DFT results

Cr3CAs in Cmcm by r2SCAN meta-GGA => average volume per atom 12.6 Å^3/atom
Pt8RhY3 in R3m, #160 by r2SCAN meta-GGA => average volume per atom 18.1 Å^3/atom
Ag2CuO4 in P21/c by r2SCANh => average volume per atom 11.8 Å^3/atom
SrTlKCl6 in P-31c, #163 by r2SCAN+rVV10 => average volume per atom 31.4 Å^3/atom
NaK2SbO4 in P2/c, #13 by r2SCAN meta-GGA => average volume per atom 14.5 Å^3/atom
ScTl2LiCl6 in Fm-3m, #225 by r2SCAN+rVV10 => average volume per atom 24.4 Å^3/atom
ottemannite ditin trisulfide by r2SCAN+rVV10 => average volume per atom 23.8 Å^3/atom; vs observed: volume = 23.34 Å³/atom (diffraction)
Nb2Pd4Pt in C2/m by r2SCAN meta-GGA => average volume per atom 15.6 Å^3/atom
CuTa in Cmcm, #63 by OFR2 => average volume per atom 14.6 Å^3/atom
Ca2N in R-3m by optB86b-vdW => average volume per atom 23.2 Å^3/atom; vs observed: volume = 24.02 Å³/atom (298 K, diffraction)
MnPO4F in P-1, #2 by r2SCAN+U => average volume per atom 11.2 Å^3/atom
Ga4In3P6As in R3m, #160, (0001) plane strained biaxially by -3% by r2SCAN+D3(BJ) => average volume per atom 21.6 Å^3/atom
MoTiN in P4/nmm, #129 by PET-OMAD-S (machine-learned potential) => average volume per atom 11.5 Å^3/atom
Pt2Ca2Mg in Immm, #71 by revTPSS => average volume per atom 21.8 Å^3/atom
Zn2HgMg3S6 in P1, #1, ordered, space group P1, 47% unlike pairs by PET-MAD-S 1.6 (machine-learned potential) => average volume per atom 22.2 Å^3/atom
Sn2Mg6La in P4/mmm, #123 by r2SCAN meta-GGA => average volume per atom 24.9 Å^3/atom
ordered CaSe0.5Te0.5 in R-3m, #166 by r2SCAN meta-GGA => average volume per atom 29.2 Å^3/atom
PtO2 in Pa-3, +1.2% biaxial strain in the (111) plane by mBEEF => average volume per atom 10.0 Å^3/atom
Ba3Sc2Cu2O5S2 in I4/mmm, -0.75% uniaxial strain along [001] by r2SCAN meta-GGA => average volume per atom 16.6 Å^3/atom
Pd2MgCa2 in Immm, #71, (001) plane strained biaxially by +0.8% by r2SCAN+D3(BJ)-ATM => average volume per atom 22.5 Å^3/atom
Zr2As2Te in P4/nmm, #129 by r2SCAN+rVV10 => average volume per atom 22.4 Å^3/atom
AlZn6AgSr2 in C2/m, #12 by r2SCAN meta-GGA => average volume per atom 21.6 Å^3/atom
Pd3NiRb2F12 in C2, #5 by r2SCAN+U => average volume per atom 16.4 Å^3/atom
Ti4N5 in C2/m, #12 by GGA-PBEsol => average volume per atom 10.1 Å^3/atom